Compound  Symmetry  System  Theory  Remark  Result  measured
K3InI4  I4/mmm, No. 139  uniaxially strained by +3% along [100]  r2SCAN  -  average high-frequency dielectric constant 3.489; directionally averaged long-wavelength refractive index 1.868  -
Al5PAsSb3  Imm2  at 3 GPa  PBEsol  doubtful  average high-frequency dielectric constant 10.76; directionally averaged long-wavelength refractive index 3.280  -
NaAcTe2  R-3m  -  r2SCAN  -  average high-frequency dielectric constant 5.809; directionally averaged long-wavelength refractive index 2.410; extraordinary minus ordinary refractive index -0.210  -
Ra3Sr3S2O4  P-1, No. 2  -  r2SCAN+D3(BJ)  -  average high-frequency dielectric constant 4.108; directionally averaged long-wavelength refractive index 2.027  -
Cs2SiF6  Fm-3m, No. 225  -  LDA  -  average high-frequency dielectric constant 2.072; directionally averaged long-wavelength refractive index 1.440; extraordinary minus ordinary refractive index 0.000  refractive index 1.38 (at 589.3 nm)
MgIn2GeN4  I-4, No. 82  -  PBEsol  doubtful  average high-frequency dielectric constant 7.002; directionally averaged long-wavelength refractive index 2.646  -
YCuSnSe2S  Cc, No. 9  -  r2SCAN  -  average high-frequency dielectric constant 8.831; directionally averaged long-wavelength refractive index 2.972  -
PbZn3Te4  R3m  -  PBEsol  doubtful  average high-frequency dielectric constant 9.958; directionally averaged long-wavelength refractive index 3.156  -
Sr4PBiO  I4mm, No. 107  -  LDA  doubtful: the k-mesh, or the interpolation on it, may be too coarse  average high-frequency dielectric constant 9.443  -
Al2SSe2  Cc, No. 9  -  r2SCAN  -  average high-frequency dielectric constant 4.987; directionally averaged long-wavelength refractive index 2.233  -
Cd2SnSSe2  P3m1, No. 156  -  PBEsol  doubtful  average high-frequency dielectric constant 8.355; directionally averaged long-wavelength refractive index 2.891  -
InHF2  C2/m, No. 12  -  N12  -  average high-frequency dielectric constant 2.661; directionally averaged long-wavelength refractive index 1.631  -